Computed values

Cs5Cd4As2Te2I3 (P4/mmm) / r²SCAN+rVV10 / density: 5.26 g cm⁻³ / E_hull (compound itself excluded from the hull): -8 meV/atom / cohesive energy (E_coh): 2.62 eV/atom
hexagonal close-packed Pd / SG4 / cell volume per atom: 14.6 Å³/atom; vs experiment: Pd (Fm-3m): volume 14.75 Å³/atom (diffraction)
MoSSe on PtSe2 / r²SCAN+rVV10 / binding energy per unit area: 16.11 meV Å⁻² / d_interlayer: 3.51 Å / interlayer dipole step: -0.077 eV
Sc6Ge2PS3 (No. 2), I_S center (site 2 of 2), substitution level 1/9 / r²SCAN / ΔE_sub: 2.93 eV
BiIn3S4 (Cc) / r²SCAN + spin-orbit coupling (remark: The undoped crystal's own electrons and holes change the coefficient by 10 μV/K or more up to 10¹⁸ per cm³ at 600 K and up to 10¹⁹ at 900 K, and the second set's often at heavier doping and lower temperature too. Those values, of which some even have their sign reversed, hang on the gap, and on giving electrons and holes the same relaxation time. r2SCAN usually makes a gap too narrow. HSE06 gives these bands a gap of 1.05 eV) / intrinsic charge-carrier density (ni, 600 K): 2.9e+16 cm⁻³ / intrinsic charge-carrier density (ni, 900 K): 7.8e+17 cm⁻³
Al2ZnCuIr2Zr3 (No. 38) / r²SCAN / ε2^inter(3 eV): 15 / ε2^inter(5 eV): 10
AlGaN2 (010) grown on ZrN (100) / r²SCAN+rVV10 (remark: this method missed its lab check) / electronic contribution to the film's out-of-plane dielectric constant: 4.76
matlockite-type SmOCl, p-type conduction / r²SCAN + spin-orbit coupling / maximum S²σ/τ at room temperature: 28 ×10¹⁰ W/(m K² s) / maximum S²σ/τ at 600 K: 51 ×10¹⁰ W/(m K² s) / maximum S²σ/τ at 900 K: 62 ×10¹⁰ W/(m K² s)
Ba (No. 229), +1.5% equibiaxial strain in (001) / mBEEF / cell volume per atom: 67.8 Å³/atom; vs experiment: unstrained Ba (Im-3m): volume 63.44 Å³/atom (300 K, diffraction)
Al2GeSe (No. 122) / r²SCAN + spin-orbit coupling / intrinsic Seebeck coefficient at 900 K with DOS scattering: -798 μV K⁻¹
bismuth tantalum sulfide BiTa3S6 (No. 189), temperature: 300 / Boltzmann equation in r²SCAN (remark: without scattering by electrons; metallic, and in good metals electrons carry most of the heat; the lattice part leaves out scattering by electrons, so may be too high) / lattice thermal conductivity (κxx + κyy + κzz)/3 at room temperature (r2SCAN, BTE): 5.92 W/(m·K) / minimum principal component of κph(300 K) from the BTE at the r²SCAN level: 2.01 W/(m·K) / κph anisotropy ratio (max/min, 300 K, r2SCAN-BTE): 3.93
brucite MgO2H2, neutral Vac_O center, O-rich / r²SCAN+rVV10 / energy of formation with atoms fixed at their unrelaxed positions: 5.96 eV / change in net magnetic moment: 0.0 μ_B